According to r2SCAN shifted to the HSE06 gap, La$_3$Ta$_2$N$_5$Se$_2$ (I4/mmm) has a calculated onset above band gap of 0.02 eV, an onset of direct absorption at 10 per μm of 2.19 eV, a direct absorption at 589 nm of 8.8 per μm and an efficiency of an ideal solar cell 0.5 μm thick by direct absorption of 26.6 %.

At the r2SCAN level, Y11Rh4In9 (Cmmm) shows a nearest neighbours (Y–Rh) of 2.76 Å, a nearest neighbours (Rh–In) of 2.97 Å and a nearest neighbours (Y–In) of 3.17 Å.

At the r2SCAN+rVV10 level, C$_{15}$H$_{18}$O$_5$S$_2$ (Cc) shows a volume of 9.1 Å³/atom.

At the r2SCAN level, Y3SbP2 (P-3m1) shows a bulk modulus of 80 GPa.

According to r2SCAN, ZrCu2 (P6/mmm) has a bulk modulus of 132 GPa.

At the r2SCAN level, Cr2NiRh9 (P4/mmm) shows a field gradient Vzz (Cr) of -0.24 ×10²¹ V/m², a field gradient's asymmetry (Cr) of 0.00, a quadrupole coupling size (Cr) of 0.859 MHz, a highest NQR line (Cr) of 0.429 MHz, a field gradient Vzz (Ni) of -0.47 ×10²¹ V/m² and a field gradient's asymmetry (Ni) of 0.00.

According to r2SCAN+rVV10, β-BiI has a highest phonon frequency of 142 cm-1, a highest longitudinal phonon frequency at gamma of 136 cm-1, a mean phonon frequency of 73 cm-1, a Debye temperature of the mean phonon frequency of 141 K, a widest phonon gap of 0 cm-1 and a zero point energy of 13.7 meV/atom.

At the r2SCAN level, ZnTe$_6$O$_{13}$ (R$\bar{3}$) (absolute temperature 300 K) shows a frequency below which heat is carried in 100 nm grains (50%) of 35 cm-1 and a frequency below which heat is carried in 100 nm grains (90%) of 251 cm-1.

According to r2SCAN, SrGe(BO$_3$)$_2$ (R$\bar{3}$) has a net magnetic moment of 0.00 μB/atom.

According to r2SCAN+rVV10, NiCoP$_2$S$_6$ (C2) has a band centre from the valence band top (filled shells, S 3p) of -3.24 eV.

At the r2SCAN level, Y2Cu4AlSi3 (P-4m2) shows a colour CIELAB (L*) of 74, a colour CIELAB (a*) of 4, a colour CIELAB (b*) of -4 and a colour CIELAB (C*) of 5.

At the r2SCAN level, SrPuO$_4$ (C2/m) shows a rms displacement at 298 K (O, a) of 0.082 Å, a rms displacement at 298 K (O, b) of 0.091 Å and a rms displacement at 298 K (O, c) of 0.079 Å.

At the HSE06 level, TlCdVBr6 (C2) shows a calculated least direct gap of 2.22 eV and a calculated band gap with spin-orbit coupling of 2.03 eV.

At the r2SCAN+rVV10 level, NH$_4$LuCl$_4$ (C2/c) shows a hole mass (at 2° from [10−1]) of 1.8 m_e, a hole mass (along b) of 5.4 m_e and a hole mass (at 21° from the normal to the ab plane) of 14 m_e.

At the r2SCAN level, HfMn$_2$ (P6$_3$/mmc) shows a volume of 15.8 Å³/atom. Experiment gives HfMn2 (P63/mmc) a volume of 14.79 Å³/atom (diffraction).

According to SevenNet-l3i5 (machine-learned potential), Ga7AlP4Bi4 (R3m) has a formation energy of -0.10 eV/atom.